First-principles data

LaYO2(O2) (Cm); DD-RSH-CAM; calculated Eg (DD-RSH-CAM): 6.96 eV
rocksalt strontium sulphide; DD-RSH-CAM; calculated Eg (DD-RSH-CAM): 4.14 eV; vs lab value: band gap 4.1 eV